formula	space group	system	lab value	method	result
ordered In0.25Ga0.25Al0.5Sb	Amm2, orthorhombic	-	-	PBEsol	lowest optical-branch frequency at the BZ center (negative for an imaginary mode) 30.76 cm^-1; average linear thermal expansion coefficient at 300 K 5.066 10⁻⁶/K; heat-capacity-weighted average of the mode Grüneisen parameters at 300 K 0.596; isobaric heat capacity Cp at T = 300 K 46.96 J/(mol K); S(298.15 K) 74.52 J/(mol K)
AlIn2Sc3N6	P2/m, monoclinic	-	-	PBEsol	lowest optical-branch frequency at the BZ center (negative for an imaginary mode) 119.6 cm^-1; average linear thermal expansion coefficient at 300 K 9.502 10⁻⁶/K; heat-capacity-weighted average of the mode Grüneisen parameters at 300 K 1.984; isobaric heat capacity Cp at T = 300 K 240.6 J/(mol K); S(298.15 K) 224.4 J/(mol K)
SrBa2B2O6	R-3m, rhombohedral	-	-	r2SCAN	lowest optical-branch frequency at the BZ center (negative for an imaginary mode) 79.39 cm^-1; average linear thermal expansion coefficient at 300 K 10.64 10⁻⁶/K; heat-capacity-weighted average of the mode Grüneisen parameters at 300 K 1.226; isobaric heat capacity Cp at T = 300 K 197.9 J/(mol K); S(298.15 K) 248.9 J/(mol K)
ordered Sn0.25Ge0.25Si0.5O2	C2/m, monoclinic	-	-	PET-OMAD-S (machine-learned potential)	lowest optical-branch frequency at the BZ center (negative for an imaginary mode) 149.2 cm^-1; average linear thermal expansion coefficient at 300 K 4.754 10⁻⁶/K; heat-capacity-weighted average of the mode Grüneisen parameters at 300 K 1.168; isobaric heat capacity Cp at T = 300 K 49.62 J/(mol K); S(298.15 K) 37.68 J/(mol K)
Sr2FeH6	Fm-3m	-	-	PBEsol	lowest optical-branch frequency at the BZ center (negative for an imaginary mode) 140.5 cm^-1; average linear thermal expansion coefficient at 300 K 14.45 10⁻⁶/K; heat-capacity-weighted average of the mode Grüneisen parameters at 300 K 1.317; isobaric heat capacity Cp at T = 300 K 109.26 J/(mol K); S(298.15 K) 119.43 J/(mol K)
tetragonal germanium phosphide (GeP)	-	-	GeP (C2/m): heat capacity 44.36 J/(mol K) (298.15 K, low-temperature calorimetry)	PET-OMAD-S (machine-learned potential)	lowest optical-branch frequency at the BZ center (negative for an imaginary mode) 235.1 cm^-1; average linear thermal expansion coefficient at 300 K 14.85 10⁻⁶/K; basal-plane linear expansion coefficient α⊥ at 300 K 17.05 10⁻⁶/K; c-axis coefficient of thermal expansion (CTE) at 300 K 10.44 10⁻⁶/K; heat-capacity-weighted average of the mode Grüneisen parameters at 300 K 1.573; isobaric heat capacity Cp at T = 300 K 46.78 J/(mol K)
Al2BP3	I-4m2, tetragonal	-	-	PET-OMAD-S (machine-learned potential)	lowest optical-branch frequency at the BZ center (negative for an imaginary mode) 119.8 cm^-1; average linear thermal expansion coefficient at 300 K 3.582 10⁻⁶/K; heat-capacity-weighted average of the mode Grüneisen parameters at 300 K 0.576; isobaric heat capacity Cp at T = 300 K 116.88 J/(mol K); S(298.15 K) 109.98 J/(mol K)
Mg3BN3	P4/mmm	at 10 GPa	-	PBEsol	lowest optical-branch frequency at the BZ center (negative for an imaginary mode) 141.7 cm^-1; average linear thermal expansion coefficient at 300 K 7.996 10⁻⁶/K; basal-plane linear expansion coefficient α⊥ at 300 K 8.750 10⁻⁶/K; c-axis coefficient of thermal expansion (CTE) at 300 K 6.489 10⁻⁶/K; heat-capacity-weighted average of the mode Grüneisen parameters at 300 K 1.322; isobaric heat capacity Cp at T = 300 K 120.12 J/(mol K)
AlZr2Sc	P4/mmm, tetragonal	-	-	PET-OMAD-S (machine-learned potential)	lowest optical-branch frequency at the BZ center (negative for an imaginary mode) 109.2 cm^-1; average linear thermal expansion coefficient at 300 K 5.540 10⁻⁶/K; heat-capacity-weighted average of the mode Grüneisen parameters at 300 K 0.724; isobaric heat capacity Cp at T = 300 K 94.32 J/(mol K); S(298.15 K) 133.40 J/(mol K)
AlRhRuTi	P4mm, tetragonal	-	-	PBEsol	lowest optical-branch frequency at the BZ center (negative for an imaginary mode) 155.6 cm^-1; average linear thermal expansion coefficient at 300 K 7.264 10⁻⁶/K; basal-plane linear expansion coefficient α⊥ at 300 K 6.985 10⁻⁶/K; c-axis coefficient of thermal expansion (CTE) at 300 K 7.823 10⁻⁶/K; heat-capacity-weighted average of the mode Grüneisen parameters at 300 K 1.780; isobaric heat capacity Cp at T = 300 K 90.76 J/(mol K)
ordered Hf0.5Ti0.5O2	I41/amd, tetragonal	-	-	PET-OMAD-S (machine-learned potential)	lowest optical-branch frequency at the BZ center (negative for an imaginary mode) 98.20 cm^-1; average linear thermal expansion coefficient at 300 K 3.494 10⁻⁶/K; heat-capacity-weighted average of the mode Grüneisen parameters at 300 K 0.807; isobaric heat capacity Cp at T = 300 K 56.61 J/(mol K); S(298.15 K) 60.63 J/(mol K)
V2LaSi2C	P4/mmm, tetragonal	-	-	PBEsol	lowest optical-branch frequency at the BZ center (negative for an imaginary mode) 160.3 cm^-1; average linear thermal expansion coefficient at 300 K 7.080 10⁻⁶/K; heat-capacity-weighted average of the mode Grüneisen parameters at 300 K 1.445; isobaric heat capacity Cp at T = 300 K 128.58 J/(mol K); S(298.15 K) 130.32 J/(mol K)